Simulation summary

crystal; space group; theory; result; experiment
Li3B5O9; C2, No. 5; r2SCAN meta-GGA; calculated minimum vertical gap between the valence and conduction bands 5.79 eV; -
LiAgPb2F6; P21/c, No. 14; HSE06 hybrid DFT; calculated minimum vertical gap between the valence and conduction bands 4.98 eV; -
Sb2O3; P21/c, No. 14; HSE06 hybrid DFT; "calculated minimum vertical gap between the valence and conduction bands 4.11 eV; calculated band gap with SOC 4.01 eV"; "Sb2O3 (Pccn): band gap = 3.32 eV (powder, UV-Vis diffuse reflectance); Sb2O3 (phase not stated): band gap = 4.2 eV"
szomolnokite (FeSO4·H2O); -; r²SCAN+U; calculated minimum vertical gap between the valence and conduction bands 3.67 eV; -
LiCuO2; P21/c, No. 14; HSEsol; "calculated minimum vertical gap between the valence and conduction bands 2.76 eV; crystal density 4.85 g/cm3; energy above the convex hull of competing phases 11 meV atom⁻¹"; -
KCN; P63mc; HSE06 hybrid DFT; calculated minimum vertical gap between the valence and conduction bands 7.07 eV; -
β-ThCl4; -; HSE06 hybrid DFT; calculated minimum vertical gap between the valence and conduction bands 5.42 eV; -
Li3Fe5Mo2O10; P-1; r²SCAN+U; calculated minimum vertical gap between the valence and conduction bands 1.02 eV; -
CaSnN2; P63/mmc; HSE06 hybrid DFT; calculated minimum vertical gap between the valence and conduction bands 2.67 eV; CaSnN2 (R-3m): band gap = 2.3 eV (UV-vis diffuse reflectance)
Zn2(TeO3)Cl2; Pccn, No. 56; HSE06 hybrid DFT; calculated minimum vertical gap between the valence and conduction bands 5.12 eV; -
AlPS4; P-42c, No. 112; HSE06 hybrid DFT; calculated minimum vertical gap between the valence and conduction bands 4.11 eV; -
CsAu3SbP; R3m; HSE06 hybrid DFT; "calculated minimum vertical gap between the valence and conduction bands 2.02 eV; crystal density 6.75 g/cm3"; -
SrAsH; R3m; HSE06 hybrid DFT; calculated minimum vertical gap between the valence and conduction bands 2.43 eV; -
CsTaV2O8; P21/m, No. 11; HSE06 hybrid DFT; calculated minimum vertical gap between the valence and conduction bands 4.27 eV; -
YAlF6; P4122, No. 91; PBE0; "calculated minimum vertical gap between the valence and conduction bands 10.24 eV; crystal density 2.46 g/cm3; energy above the convex hull of competing phases 52 meV atom⁻¹"; -
AlOI; Pca21; HSE06 hybrid DFT; calculated minimum vertical gap between the valence and conduction bands 2.80 eV; -
Ac2ZnO4; P4/nmm, No. 129; HSE06 hybrid DFT; calculated minimum vertical gap between the valence and conduction bands 4.28 eV; -
Na6OS2; P-62m; HSE06 hybrid DFT; calculated minimum vertical gap between the valence and conduction bands 2.54 eV; -
K2NaOsO6; Fmm2, No. 42; HSE06 hybrid DFT; "calculated minimum vertical gap between the valence and conduction bands 2.73 eV; crystal density 4.32 g/cm3"; -
KOCN; R3m, No. 160; DFT-LDA; calculated minimum vertical gap between the valence and conduction bands 4.57 eV; -
RbCuO; Pnma, No. 62; HSE06 hybrid DFT; "calculated minimum vertical gap between the valence and conduction bands 2.49 eV; crystal density 3.88 g/cm3; energy above the convex hull of competing phases 8 meV atom⁻¹"; -
ThPoO4; P4/mmm, No. 123; HSE06 hybrid DFT; calculated minimum vertical gap between the valence and conduction bands 3.25 eV; -
NaLi3Cl4; I-42m, No. 121; HSE06 hybrid DFT; "calculated minimum vertical gap between the valence and conduction bands 6.89 eV; crystal density 1.70 g/cm3"; -
NeTl2Ca3O4; P-3m1; HSE06 hybrid DFT; calculated minimum vertical gap between the valence and conduction bands 3.00 eV; -